formula, space group, system, lab value, theory, remark, result
Ba₂YSe₃, P3̄m1, -, -, r2SCAN+rVV10, -, reflectivity at 450 nm 15 %; reflectivity at 550 nm 8 %; reflectivity at 633 nm 4 %; reflectivity at 650 nm 3 %
amorphous Al58Zr35Hf7 oxide, -, -, -, r²SCAN, a learned potential made the glass, dielectric constant κ (static) 15.4
Ti3Pd5 on H-terminated diamond(001), -, -, -, r2SCAN with HSE06 band edges, this method failed its lab check, Schottky barrier Φ_n 4.82 eV; Schottky barrier Φ_p 0.47 eV
K₂ScTlI₆, R3, -, -, GGA-PBEsol, -, elastic stiffness constant C13 11.14 GPa; elastic stiffness constant C33 12.15 GPa; elastic stiffness constant C44 6.47 GPa; ν (Hill average) 0.362; v_L (polycrystal) 2.097 km s⁻¹; transverse elastic wave velocity in the polycrystal 0.975 km s⁻¹
Ba₄ZrN₄, P1̄, electron carriers, -, HSE06 + SOC, -, 600 K Seebeck coefficient when doped to 1e+18 carriers per cubic centimeter -598 μV/K; 600 K Seebeck coefficient when doped to 1e+19 carriers per cubic centimeter -400 μV/K; 600 K Seebeck coefficient when doped to 1e+20 carriers per cubic centimeter -208 μV/K; 600 K Seebeck coefficient when doped to 1e+21 carriers per cubic centimeter -54 μV/K
Sn4S3Se3Te2, Pm, "neutral Sn-on-Te antisite (site 2 of 2), 24-atom cell", -, r2SCAN+D3(BJ), -, average outward movement of the atoms coordinating the defect site -0.095 Å; maximum change in position of a host atom 1.092 Å
cinnabar (HgS), P3221, "(11-20) surface, ending in S over 2 Hg, from the bulk band edges", HgS (phase not stated): surface ionisation energy = 5.9 eV (photoelectric threshold), HSE, -, E_vac − E_VBM 6.65 eV
AlB2-type MgB2, P6/mmm, +3% uniaxial strain along [11-20], unstrained MgB2 (P6/mmm): volume = 9.68 Å³/atom (diffraction), mBEEF, -, cell volume per atom 9.7 Å^3/atom